First-principles data

Compound; Symmetry; Case; Functional; Result; experiment
Ac₃CaMn₄O₁₂; Amm2; -; HSE06; calculated spin-resolved band gap (one channel) 4.76 eV; -
CoGeSc; Pnma; -; r2SCAN; "average phonon frequency 198 1/cm; Debye temperature Θ_D based on the mean phonon frequency ⟨ω⟩ 380 K; largest frequency gap in the phonon band structure 0 1/cm; vibrational zero-point energy 36.8 meV/atom; mass-specific isochoric heat capacity at 298 K 0.391 J/g·K"; -
zinc-blende AsIn; -; substitutional Pb impurity at the In site; r2SCAN+rVV10 with HSE06 band edges; "(+/0) donor level above the valence band 0.42 eV; (+/0) donor level below the conduction band 0.00 eV"; -
NbRu₂Ta₃; Cmmm; -; r2SCAN; "ε″ (interband, 3 eV) 22; ε″ (interband, 5 eV) 17"; -
Ga₇Te₁₀ (011̄2) surface; R32; outermost layer 2 Te, subsurface 2 Ga, from the bulk band edges; HSE06; E_vac − E_CBM 3.97 eV; -
tungsten diboride in contact with gallium phosphide (100); -; -; r2SCAN; energy per unit interface area 1.79 J/m2; -
cubic Laves phase Cr₂Nb; -; -; OFR2; mean atomic volume 13.5 A^3/atom; volume 14.13 Å³/atom (diffraction)
BaO₈PdS₂; C2/m; -; HSE06; "calculated smallest direct gap 3.33 eV; bandgap calculated with spin–orbit coupling (SOC) 3.31 eV"; -
Mg₂PPd₃; R3̄m; -; r2SCAN; "spectral width of the indefinite-permittivity range 0.00 eV; avg. Im ε_inter for λ from 800 to 2500 nm 21"; -
rock-salt NaCl; Fm-3m; -; r2SCAN+D4; E_form -2.13 eV/atom; formation enthalpy -411 kJ/mol (298 K, bomb calorimetry)
HfIn₂Zr; P4/mmm; -; r2SCAN; DOS at E_F with SOC 0.57 per eV per atom; -
C₂Hf₃N₂Ti; Pmm2; -; MACE-MPA-0 (machine-learned potential); mean atomic volume 11.6 A^3/atom; -
rock-salt HgPo; -; -; r2SCAN+rVV10; "unscreened plasma frequency 6.98 eV; square root of the mean-square Fermi velocity 9.81 ×10⁵ m/s; ρ_0λ product 10.5 ×10⁻¹⁶ Ω m²"; -
t-HfO₂(101)/cubic zirconia(111) heterointerface; -; -; r2SCAN+rVV10 with HSE06 band edges; "hole barrier from the film into the substrate -0.32 eV; electron barrier from the substrate into the film 0.99 eV"; -
As₂GeSr₅; Cmcm; -; PET-MAD, harmonic, on a structure that the potential relaxed and DFT didn't; "lowest Γ-point optical phonon frequency from a machine-learned potential (negative if imaginary) -37 1/cm; highest Γ-point phonon frequency without LO-TO splitting (machine-learning potential) 180 1/cm; lowest vibrational wavenumber among modes that double the unit cell (machine-learned force field, negative when imaginary) -35 1/cm; wavenumber of the largest imaginary mode from a machine-learned force field (written as negative, 0 if absent) -37 1/cm; upper limit of the phonon spectrum predicted by an ML potential 197 1/cm"; -
Cl₂Pb; P2₁/m; +1.5% equibiaxial strain in (100), other strain components zero; vdW-DF2; wavenumber of the lowest-lying optical phonon at the Brillouin zone centre (negative if imaginary) 37.75 1/cm; -
C₁₁H₁₆N₄O₅; P2₁; -; r2SCAN+rVV10; "n(C 2p) per atom summed over filled states 2.5; centroid of the occupied C 2p PDOS (E_VBM = 0) -5.58 eV; n(H 1s) per atom summed over filled states 0.6; centroid of the occupied H 1s PDOS (E_VBM = 0) -6.42 eV; n(O 2p) per atom summed over filled states 4.7; centroid of the occupied O 2p PDOS (E_VBM = 0) -3.73 eV"; -
BBe₂F₂FrO₃; R32; -; r2SCAN; effective hole mass parallel to the ab plane 2.5 m_0; -
Br₈Co₂CsMn; R3̄; -; HSE06; calculated E_gap 0.00 eV; -
MgGeP2; I-42d; (110) surface, ending in P over MgGe, from the bulk band edges; HSE06; E_vac − E_CBM 3.66 eV; -
C₆H₁₆GeI₂P₂; P1̄; -; r2SCAN+rVV10; "ΔE_hull 24 meV/atom; atomisation energy per atom 3.84 eV/atom; ρ 2.39 g/cm3; formation enthalpy with spin-orbit coupling -0.219 eV/atom"; -
GdNiP; P6₃/mmc; -; r2SCAN; "intensity reflection coefficient at 450 nm 36 %; intensity reflection coefficient at 550 nm 37 %; intensity reflection coefficient at 633 nm 42 %; intensity reflection coefficient at 650 nm 43 %"; -
sulvanite-type Cu₃S₄Ta; -; -; HSE06; calculated E_gap 2.93 eV; band gap 2.75 eV (powder, optical measurement)
AlAsGaN; Pmm2; Pmm2 site ordering, fraction of unlike pairs = 22%; MS0; mean atomic volume 16.1 A^3/atom; -